* indium gallium antimonide (In4Ga3Sb7) (space group Cm), neutral antimony on the gallium site (site 1 of 3), 42-site supercell: r²SCAN+rVV10 (remark: doubtful) total spin magnetic moment of the cell 0.444 μB, max. atomic spin moment ms 0.067 μB
* RbAcTiO4 (space group P21/m): r²SCAN + spin-orbit coupling spin-orbit-induced spin splitting in the valence band 0.00 meV, α (VB spin splitting) 0.00 eV Å, conduction-band spin splitting 0.00 meV, spin-splitting parameter α of the conduction band 0.00 eV Å
* yttrium silicide (Y5Si4) (space group P41212): r2SCAN meta-GGA mean Bader charge on yttrium atoms 1.53 e, mean Bader charge on silicon atoms -1.92 e
* AlSb (space group F-43m): DFT-LDA calculated bandgap energy 1.2 eV [expt.: band gap 1.6 eV (zincblende, 0 K)]
* ilmenite LN: r2SCAN meta-GGA (remark: without LO-TO splitting) highest phonon wavenumber at q = 0 (without LO–TO splitting) 790 cm⁻¹ [expt.: highest zone-centre phonon 738 cm⁻¹ (powder, Raman scattering)]
* GaZrSbO6 (space group P42nm): r²SCAN + spin-orbit coupling r²SCAN energy gap with spin-orbit interaction 3.32 eV
* CsAcF4 (space group P4/mmm): r2SCAN meta-GGA elastic constant C11 102 GPa, elastic constant C12 31.0 GPa, elastic constant C13 29.1 GPa, elastic constant C33 79.0 GPa, elastic constant C44 18.5 GPa, elastic constant C66 20.0 GPa
* Hf3ZrCN3 (space group P3m1): PET-OMat-S (machine-learned potential) VRH shear modulus G 142.5 GPa, Young's modulus (Voigt–Reuss–Hill average) 355.2 GPa, elastic constant C11 448.9 GPa, elastic constant C12 143.3 GPa, elastic constant C13 100.7 GPa, elastic constant C33 510.5 GPa
* intermetallic PtAuGa4 (space group P4/mmm): r2SCAN meta-GGA n(Ga 4p) per atom summed over filled states 2.0, gallium 4p band centre (filled states only, Fermi level at zero) -3.98 eV
* intermetallic UPd5Al2(100) slab (space group I4/mmm): r2SCAN meta-GGA surface formation energy 1.5 J/m2
* BaCu2O2 (space group I41/amd), N on O's site: r²SCAN with HSE06 band edges zero-phonon line (ZPL) for hole capture at q = -1 1.49 eV, lattice reorganization energy λ (h⁺ capture, initial q = -1) 0.36 eV, average phonon energy for hole capture in charge state -1 50 meV, HR factor S, lower limit (h⁺ capture, charge state -1) 7.3, classical activation energy for non-radiative capture of a hole by the defect with charge -1 0.87 eV, PL peak position for radiative hole capture by the -1 charge state 1.13 eV
* Ba3Sc4O9 (space group R-3m), N on O's site, site 18h at 0.16 0.84 0.78: r²SCAN with HSE06 band edges zero-phonon line (ZPL) for electron capture at q = 0 3.03 eV
* crystalline V3Al gate electrode on amorphous HfSiO4, with 4.5 interfacial O atoms per nm²: r2SCAN meta-GGA (remark: a learned potential made the glass; this method failed its lab check) effective workfunction Φ_eff 4.227 eV
* lanthanum actinium gallium nitride (La2AcGaN4) (space group Cmcm): r2SCAN meta-GGA hull distance 58 meV atom⁻¹, cohesive energy of the solid 5.40 eV per atom, crystal density 7.59 g/cm^3, SOC-corrected formation energy -1.228 eV per atom
* intermetallic Ca5Mg2In (space group Pbam): r2SCAN meta-GGA n(In 5s) per atom summed over filled states 1.7, indium 5s band centre (filled states only, Fermi level at zero) -5.21 eV, n(In 5p) per atom summed over filled states 3.7, indium 5p band centre (filled states only, Fermi level at zero) -1.24 eV
* amorphous Sb49Se51: r²SCAN+rVV10 (remark: a learned potential made the glass) mass per unit volume 5.405 g/cm^3, elastic modulus (E) 21.3 GPa, average number of nearest neighbors per atom 2.64, average distance between bonded atoms 2.699 Å, formation energy relative to the pure elements -0.132 eV per atom
* Sc6SnGeO4 (space group C2/m): r²SCAN+rVV10 D(E) averaged from about 0.4 eV below to about 0.4 eV above EF 0.441 states/eV per atom
* KTi5O4 (space group P63mc), (0001) surface: r²SCAN+rVV10 surface formation energy 0.6 J/m2
* indium bismuthide (InBi) (space group I4/m): MACE-MPA-0 (machine-learned potential) (remark: without LO-TO splitting) highest phonon wavenumber at q = 0 (without LO–TO splitting) 88 cm⁻¹
* Au7GeTcSb7F48 (space group P1): r²SCAN+rVV10 crystal density 5.88 g/cm^3, energy relative to competing phases 111 meV atom⁻¹, cohesive energy of the solid 3.56 eV per atom
* VZrCN (space group R3m), +0.5% uniaxial strain parallel to [0001]: DFT-LDA D(E) averaged from about 0.2 eV below to about 0.2 eV above EF 0.455 states/eV per atom, average Fermi velocity 3.926 10⁵ m/s
* CaAlGeF (space group P4/nmm): HSE06 hybrid DFT calculated minimum direct band gap 0.31 eV, calculated electronic band gap Eg with SOC included 0.24 eV, calculated SOC-corrected minimum direct gap 0.24 eV
* KOs2O6 (space group P-1): r2SCAN meta-GGA elastic constant C11 137 GPa, elastic constant C12 56.3 GPa, elastic constant C13 69.4 GPa, elastic constant C22 288 GPa, elastic constant C23 85.8 GPa, elastic constant C33 194 GPa
* SrLaAuTe2Se (space group Cmcm), positive charge carriers (holes): r²SCAN + spin-orbit coupling (remark: The undoped crystal's own electrons and holes change the coefficient by 10 μV/K or more up to 10¹⁸ per cm³ at 900 K, and the second set's often at heavier doping and lower temperature too. Those values hang on the gap, and on giving electrons and holes the same relaxation time. r2SCAN usually makes a gap too narrow) Seebeck coefficient at 300 K and a carrier concentration of 1e+18 cm⁻³ 423 μV/K, Seebeck coefficient at 300 K and a carrier concentration of 1e+19 cm⁻³ 240 μV/K, Seebeck coefficient at 300 K and a carrier concentration of 1e+20 cm⁻³ 114 μV/K, Seebeck coefficient at 300 K and a carrier concentration of 1e+21 cm⁻³ 32 μV/K